DFT results

Formula, Space group, System, Theory, Result, expt.
dinickel orthosilicate (Ni₂SiO₄), Fd-3m, "under biaxial strain of +1.6% in the (110) plane, other dimensions fixed", Hartree-Fock, "largest spin moment on one atom 1.909 μB; energy relative to the unstrained cell 7.712 meV/atom; mean in-plane stress, positive in tension 7.820 GPa", "unstrained Ni2SiO4 (Pnma): ordered moment = 2.03 μB (for Ni, 2 K, neutron powder diffraction)"
zinc aluminum selenide (ZnAl₂Se₄), I-4, -, r2SCAN, specific heat at 300 K 0.368 J/(g K), -
K₂Li₂UTe₄, C2/m, -, r2SCAN+rVV10, nearest neighbours (Li–Te) 2.75 Å; nearest neighbours (U–Te) 3.06 Å; nearest neighbours (K–Te) 3.57 Å, -
Sc₂RuAl, Fm-3m, -, HSE03+SOC, density of states within about 0.2 eV of the Fermi level 0.490 states/eV per atom; mean Fermi velocity 4.934 10⁵ m/s, -
CuAlTe2, I-42d, "temperature: 900, bands: hse06, carriers: electrons, doping: 19", phonons at Γ and the response to a field (r2SCAN), "static permittivity, as AMSET was given it 10.1; polar phonon's effective energy 35 meV", -
TiNi₂Pb, Fm-3m, using the TiNi₂Sn cell parameters, optB88-vdW, magnetic moment 0.00 μB per atom, -
AlAsS4, P222, -, r2SCAN+rVV10 shifted to the HSE06 gap, refractive index at long wavelengths 2.16; electronic permittivity 4.68; refractive index at 589 nm 2.25; birefringence at long wavelengths 0.118; birefringence at 589 nm 0.123; Abbe number 16, -
La2Au4InAl3, P-4m2, -, r2SCAN, volume 21.6 Å³ per atom, -